Computed values

Mg2Hg2S3Se in R3m, -3% biaxial strain in the (11-20) plane, other dimensions held by DFT-HSE06 -> lowest optical-branch frequency at the BZ center (negative for an imaginary mode) 18.91 cm^-1
tetragonal Pt9Mn2Ta in P4/mmm by DFT-r2SCAN -> largest local moment 4.15 Bohr magnetons, magnetisation μ_0M 0.63 T, spin polarization ratio at the Fermi energy (absolute value) 21 %, energy advantage of parallel spin alignment over the best alternative arrangement 5.3 meV per magnetic atom
tetragonal GaNiPt2 in P4/mmm by DFT-r2SCAN -> magnetisation μ_0M 0.19 T, spin polarization at the Fermi level -52 %
monoclinic AcNaSiSe4 in P2_1/m by r2SCAN+rVV10 -> 6d orbital population per Ac atom (occupied states) 1.8, 5f orbital population per Ac atom (occupied states) 0.4, centroid of the occupied Ac 5f PDOS (E_VBM = 0) -1.90 eV, 3p orbital population per Si atom (occupied states) 2.3, 4p orbital population per Se atom (occupied states) 4.6, centroid of the occupied Se 4p PDOS (E_VBM = 0) -1.91 eV
trigonal UPaSrS6 in P-31c by r2SCAN+rVV10 -> volume per atom 28.1 Å^3/atom
trigonal HgGeTe in P3m1 by r2SCAN + SOC (remark: The undoped crystal's own electrons and holes change the coefficient by 10 μV/K or more up to 10²¹ per cm³ at 300 K, up to 10²¹ at 600 K and up to 10²¹ at 900 K, and the second set's often at heavier doping and lower temperature too. Those values, of which some even have their sign reversed, hang on the overlap, and on giving electrons and holes the same relaxation time. r2SCAN can close a real gap. HSE06 gives these bands no gap) -> Seebeck coefficient along a at zero doping and T = 300 K -1 μV/K, Seebeck coefficient along a at zero doping and T = 600 K -2 μV/K, Seebeck coefficient along a at zero doping and T = 900 K -2 μV/K, Seebeck coefficient along c at zero doping and T = 300 K -13 μV/K, Seebeck coefficient along c at zero doping and T = 600 K -24 μV/K, Seebeck coefficient along c at zero doping and T = 900 K -33 μV/K
rhombohedral Sc3C2 in R-3c by DFT-HSE06 -> density of states within about 0.4 eV of the Fermi energy 0.545 states/eV per atom
Ti2MnGa2 in P4/mbm by DFT-r2SCAN -> magnetisation μ_0M 0.25 T, spin polarization at the Fermi level -38 %
monoclinic MnCoLi3O6 in C2 by r2SCAN+U -> volume per atom 9.0 Å^3/atom
Hf2Cu2GeSiBi2 in P-4m2 by DFT-HSE06 -> calculated band-gap energy 0.00 eV
rhombohedral Sc8NSe4S3 in R-3m by DFT-r2SCAN -> N(E_F) 0.44 per eV per atom
rhombohedral bismuth scandate (BiScO3) in R3m by DFT-HSE06 -> electronic dielectric constant 4.48, optical refractive index 2.12, optical birefringence 0.053, normal-incidence reflectivity from ε_∞ 0.128, α_el 9.41 Å³ per formula unit
A15 SnV3, Mo_{V} center, 8.33% Mo doping by DFT-r2SCAN -> density of states within about 0.4 eV of the Fermi energy 1.144 states/eV per atom
rhombohedral NiCaSi2 in R-3m by DFT-r2SCAN -> Bader volume averaged over Ca sites 14.0 Å³, Bader volume averaged over Ni sites 15.8 Å³, Bader volume averaged over Si sites 19.8 Å³
CaScCu2Pb2 in P-3m1 by SevenNet-0 (machine-learned potential) -> lowest optical-branch frequency at the BZ center (negative for an imaginary mode) 49.61 cm^-1
RbCrSe2 in R-3m, neutral Cr interstitial, 28-atom cell by MS0 -> net spin magnetisation per cell 21 Bohr magnetons, largest local magnetic moment (spin contribution) 3.093 Bohr magnetons
tetragonal Ag2TeI4 in I4/m, (100) biaxial strain, ε = +0.8% by DFT-r2SCAN -> strain energy per atom 0.429 meV atom⁻¹, mean in-plane stress σ_∥ (positive = tensile) 0.221 GPa
monoclinic TaMgLaSrO6 in Pc, V_{O} center, 2a site at (0.0, 0.48, 0.79) by DD-RSH-CAM -> double acceptor level (-/2-) above E_v 6.86 eV
cubic VCdRb2Cl6 in Fm-3m by DFT-HSE06 -> calculated smallest valence-to-conduction band separation at the same k-point 2.94 eV
tetragonal Sc4InN5 in I4/m, (001) biaxial strain, ε = +1.5% by DFT-PBEsol -> calculated E_g^dir 1.537 eV
orthorhombic tellurium dioxide (TeO2) in Fdd2 by DFT-PBEsol (remark: doubtful: it relaxed to a cell whose proportions differ from the given one's by over 8%) -> calculated E_g^dir 3.667 eV; vs expt.: TeO2 (alpha-TeO2 (paratellurite), P41212): smallest direct gap 3.79 eV (powder, diffuse reflectance spectroscopy)
Sr2Au3Zn4Ga in P-4m2 by DFT-r2SCAN -> interband contribution to ε_2 at 3 eV 5.0, interband contribution to ε_2 at 5 eV 5.8
tetragonal Ir5TiY4 in P4/mmm by DFT-r2SCAN -> N(E_F) with SOC 0.39 per eV per atom, atomization energy per atom with SOC 6.11 eV per atom
triclinic AlBa3N3 in P-1 by DFT-r2SCAN -> compression modulus 41 GPa
monoclinic VZrO4 in P2/c by r2SCAN+U -> calculated band-gap energy 1.36 eV
CuSnSbSe3 in P21/m by r2SCAN + SOC (remark: The undoped crystal's own electrons and holes change the coefficient by 10 μV/K or more up to 10¹⁹ per cm³ at 600 K and up to 10²⁰ at 900 K, and the second set's often at heavier doping and lower temperature too. Those values, of which some even have their sign reversed, hang on the gap, and on giving electrons and holes the same relaxation time. r2SCAN usually makes a gap too narrow. HSE06 gives these bands a gap of 0.66 eV) -> intrinsic thermopower along the most conductive direction at 300 K 431 μV/K, intrinsic thermopower along the most conductive direction at 600 K 215 μV/K, intrinsic thermopower along the most conductive direction at 900 K 119 μV/K, Seebeck coefficient S of the undoped material at 300 K along the axis of second-highest conductivity -462 μV/K, Seebeck coefficient S of the undoped material at 600 K along the axis of second-highest conductivity -270 μV/K, Seebeck coefficient S of the undoped material at 900 K along the axis of second-highest conductivity -206 μV/K
Rb2MgGeTe4 in I-42m, +0.8% biaxial strain in the (100) plane by DFT-PBEsol -> lowest optical-branch frequency at the BZ center (negative for an imaginary mode) 43.43 cm^-1
orthorhombic AlCuIrCa2 in Imm2 by DFT-r2SCAN -> nearest-neighbour Ir–Al distance 2.45 Å, nearest-neighbour Cu–Al distance 2.57 Å, nearest-neighbour Ca–Cu distance 3.04 Å
Y2FeNiGe4 in Amm2 by vdW-DF2 -> density of states within about 0.2 eV of the Fermi energy 0.773 states/eV per atom
triclinic Co3Ca4C5 in P-1 by DFT-HSE06 -> calculated smallest valence-to-conduction band separation at the same k-point 0.58 eV
monoclinic WTi2CoN5 in Pm, spin-paired calculation by DFT-r2SCAN -> volume per atom 10.1 Å^3/atom
orthorhombic Sn7Ti3O20 in Cmmm, CB electrons by HSE06 + SOC -> thermopower at 600 K for a doping level of 1e+18 cm⁻³ -661 μV/K, thermopower at 600 K for a doping level of 1e+19 cm⁻³ -463 μV/K, thermopower at 600 K for a doping level of 1e+20 cm⁻³ -271 μV/K, thermopower at 600 K for a doping level of 1e+21 cm⁻³ -102 μV/K